Calculated properties

Calculations on KCu4As2 (R-3m) with r²SCAN+rVV10 yield an atomic volume of 18 Å^3/atom.
Calculations on Sr14K2Ge3Te9 (R3, no. 146) with r²SCAN+rVV10 yield an atomic volume of 34 Å^3/atom.
Calculations on Cu4Cr (C2/m, no. 12) with r²SCAN+rVV10 yield an atomic volume of 11 Å^3/atom.
Calculations on Hf3S5Te (P3m1) with rev-vdW-DF2 yield an atomic volume of 23 Å^3/atom.
Calculations on Sb4Te3 (R-3m) (-2.25% biaxial strain in the (0001) plane) with r²SCAN+D3(BJ) yield an atomic volume of 32 Å^3/atom. Experiment gives unstrained Sb4Te3 (R-3m) a volume of 31.50 Å³/atom (293 K, diffraction).
With BEEF-vdW, we obtain for ordered NbReS2.5Te1.5 (P3m1, no. 156) an atomic volume of 22 Å^3/atom.
With r2SCAN, we obtain for V3Si2O8 (Cmce, no. 64) an atomic volume of 10 Å^3/atom.
Calculations on Rb3SbF6 (R3, no. 146) ((0001) plane strained biaxially by -1%) with HSE06 yield an atomic volume of 21 Å^3/atom.
With r²SCAN+rVV10, we obtain for RuSc3C4 (Immm, no. 71) an atomic volume of 11 Å^3/atom. When it is measured, the volume is 11.51 Å³/atom (293 K, diffraction).
Calculations on w-boron nitride (P63mc, no. 186) ([1-100] axis strained uniaxially by +2.4%) with BLYP yield an atomic volume of 6 Å^3/atom. In experiments on unstrained BN (F-43m), the volume is 5.91 Å³/atom (diffraction).
With r²SCAN+U+rVV10, we obtain for MoAg2KBr8 (P-1, no. 2) an atomic volume of 28 Å^3/atom.
With r2SCAN, we obtain for ordered ZrSb0.5As0.5 (P63/mmc, no. 194) an atomic volume of 22 Å^3/atom.
With r2SCAN, we obtain for EuCu2Ge2 (I4/mmm) an atomic volume of 18 Å^3/atom.
Calculations on ZrFeCo4 (F-43m) with PBEsol yield an atomic volume of 12 Å^3/atom.
With PBEsol, we obtain for Fe2Y2CSi2 (C2/m, no. 12) (at 1.5 GPa) an atomic volume of 15 Å^3/atom.
With HSE06, we obtain for HgCd5Se4Te2 (P3m1, no. 156) an atomic volume of 31 Å^3/atom.